Calculations on B3 BeSe (under an applied pressure of 12 GPa) with PBEsol yield a linear CTE α_avg (300 K) of 3.522 ppm/K, a Gruneisen gamma at room temperature of 0.645, a Cp at room temperature of 36.76 J/(mol K) and a S(298.15 K) of 39.92 J/(mol K). When NaBr (Fm-3m) is measured, the linear thermal expansion coefficient is 41.7 10⁻⁶/K (NaCl structure, 283 K, dilatometer), the Grüneisen parameter is 1.72 (NaCl structure, 298 K, thermal expansion data), the heat capacity is 51.38 J/(mol K) (298 K) and the standard entropy is 86.82 J/(mol K) (B1, 298 K). With PBEsol, we obtain for rock-salt NaBr in Fm-3m a linear CTE α_avg (300 K) of 38.39 ppm/K, a Gruneisen gamma at room temperature of 1.628, a Cp at room temperature of 51.28 J/(mol K) and a S(298.15 K) of 85.90 J/(mol K). Experiment gives Ir (Fm-3m) a linear thermal expansion coefficient of 6.8 10⁻⁶/K (approximate design value), a Grüneisen parameter of 1.97, a heat capacity of 25.8 J/(mol K) (293 K, listed as c_v) and a standard entropy of 36.4 J/(mol K) (fcc, 298 K). With PET-OMAD-S (machine-learned potential), we obtain for fcc Ir in Fm-3m a linear CTE α_avg (300 K) of 6.887 ppm/K, a Gruneisen gamma at room temperature of 2.819, a Cp at room temperature of 24.31 J/(mol K) and a S(298.15 K) of 34.27 J/(mol K). With PET-OMAD-S (machine-learned potential), we obtain for tetragonal SeTeZn2 in P-4m2, #115 a linear CTE α_avg (300 K) of 7.783 ppm/K, a Gruneisen gamma at room temperature of 0.815, a Cp at room temperature of 96.08 J/(mol K) and a S(298.15 K) of 155.96 J/(mol K). Calculations on rhombohedral B6TiZr2 in R-3m, #166 with PET-OMAD-S (machine-learned potential) yield a linear CTE α_avg (300 K) of 6.129 ppm/K, a Gruneisen gamma at room temperature of 1.503, a Cp at room temperature of 144.90 J/(mol K) and a S(298.15 K) of 104.13 J/(mol K). With PBEsol, we obtain for tetragonal CaMgS2 in P4/mmm, #123 a linear CTE α_avg (300 K) of 18.19 ppm/K, a Gruneisen gamma at room temperature of 1.966, a Cp at room temperature of 94.60 J/(mol K) and a S(298.15 K) of 114.36 J/(mol K). Calculations on tetragonal HfSSi in P4/nmm, #129 with PET-OMAD-S (machine-learned potential) yield a linear CTE α_avg (300 K) of 7.724 ppm/K, a Gruneisen gamma at room temperature of 1.395, a Cp at room temperature of 66.93 J/(mol K) and a S(298.15 K) of 77.04 J/(mol K). With PET-OMAD-S (machine-learned potential), we obtain for monoclinic Cu3GaIn2O6 in C2/m, #12 a linear CTE α_avg (300 K) of 6.168 ppm/K, a Gruneisen gamma at room temperature of 0.948, a Cp at room temperature of 240.7 J/(mol K) and a S(298.15 K) of 272.3 J/(mol K). With PET-OMAD-S (machine-learned potential), we obtain for tetragonal GeHf2S2Si in P-4m2, #115 a linear CTE α_avg (300 K) of 8.377 ppm/K, a Gruneisen gamma at room temperature of 1.501, a Cp at room temperature of 137.04 J/(mol K) and a S(298.15 K) of 168.12 J/(mol K). With PBEsol, we obtain for CsCl-type TlY in Pm-3m, #221 a linear CTE α_avg (300 K) of 16.71 ppm/K, a Gruneisen gamma at room temperature of 1.934, a Cp at room temperature of 51.38 J/(mol K) and a S(298.15 K) of 99.12 J/(mol K). Calculations on cubic C4NbTi3 in Pm-3m, #221 with PET-OMAD-S (machine-learned potential) yield a linear CTE α_avg (300 K) of 7.498 ppm/K, a Gruneisen gamma at room temperature of 1.961, a Cp at room temperature of 142.88 J/(mol K) and a S(298.15 K) of 111.04 J/(mol K). Measurements on Ge (Fd-3m) at ambient pressure find a Grüneisen parameter of 0.8 (298 K). Measurements on Ge (cubic, Fd-3m) at ambient pressure find a linear thermal expansion coefficient of 5.9 10⁻⁶/K (298 K) and a linear thermal expansion coefficient of 5.7 10⁻⁶/K. Measurements on Ge (diamond cubic, Fd-3m) at ambient pressure find a linear thermal expansion coefficient of 6 10⁻⁶/K (300 K) and a standard entropy of 7.432 cal/(mol K) (298.15 K). Measurements on Ge (diamond, Fd-3m) at ambient pressure find a heat capacity of 23.4 J/(mol K) (298 K). Calculations on hexagonal-diamond Ge in P63/mmc (at 6 GPa) with PBEsol yield a linear CTE α_avg (300 K) of 2.913 ppm/K, a linear thermal expansivity normal to the c-axis at room temperature of 2.593 ppm/K, a linear thermal expansion coefficient parallel to the c axis at room temperature of 3.551 ppm/K, a Gruneisen gamma at room temperature of 0.467, a Cp at room temperature of 22.82 J/(mol K) and a S(298.15 K) of 31.45 J/(mol K). In experiments on FLi (Fm-3m), the linear thermal expansion coefficient is 33.2 10⁻⁶/K (293 K), the Grüneisen parameter is 1.6 (rock salt, single crystal, 300 K, from expansion, bulk modulus and heat capacity), the heat capacity is 40.4 J/(mol K) (283 K) and the standard entropy is 35.65 J/(mol K) (298.15 K). Calculations on FLi with PET-OMAD-S (machine-learned potential) yield a linear CTE α_avg (300 K) of 33.54 ppm/K, a Gruneisen gamma at room temperature of 1.896, a Cp at room temperature of 42.96 J/(mol K) and a S(298.15 K) of 35.86 J/(mol K). As measured, CaO (Fm-3m) at ambient pressure has a linear thermal expansion coefficient of 13.12 10⁻⁶/K (298 to 1273 K), a Grüneisen parameter of 1.35 (300 K), a heat capacity of 42 J/(mol K) (single crystal, 298 K) and a standard entropy of 9.5 cal/(mol K) (298 K, heat capacity measurements). Calculations on CaO (under an applied pressure of 8 GPa) with PET-OMAD-S (machine-learned potential) yield a linear CTE α_avg (300 K) of 8.152 ppm/K, a Gruneisen gamma at room temperature of 1.317, a Cp at room temperature of 41.56 J/(mol K) and a S(298.15 K) of 37.54 J/(mol K). In the lab, BrK (Fm-3m) shows a linear thermal expansion coefficient of 43 10⁻⁶/K (cubic, single crystal), a Grüneisen parameter of 1.43 (adiabatic decompression), a heat capacity of 12.82 cal/(mol K) (298 K) and a standard entropy of 22.93 cal/(mol K) (NaCl type, 298 K). With PBEsol, we obtain for B1 BrK a linear CTE α_avg (300 K) of 38.62 ppm/K, a Gruneisen gamma at room temperature of 1.591, a Cp at room temperature of 51.74 J/(mol K) and a S(298.15 K) of 95.62 J/(mol K). In experiments on Nb (Im-3m) at ambient pressure, the linear thermal expansion coefficient is 7.3 10⁻⁶/K (standard conditions), the Grüneisen parameter is 1.7, the heat capacity is 25.4 J/(mol K) (273 to 373 K, mean over range) and the standard entropy is 36.4 J/(mol K) (298.15 K, evaluated compilation). With PET-OMAD-S (machine-learned potential), we obtain for Nb (under an applied pressure of 3 GPa) a linear CTE α_avg (300 K) of 8.318 ppm/K, a Gruneisen gamma at room temperature of 1.700, a Cp at room temperature of 24.25 J/(mol K) and a S(298.15 K) of 36.54 J/(mol K).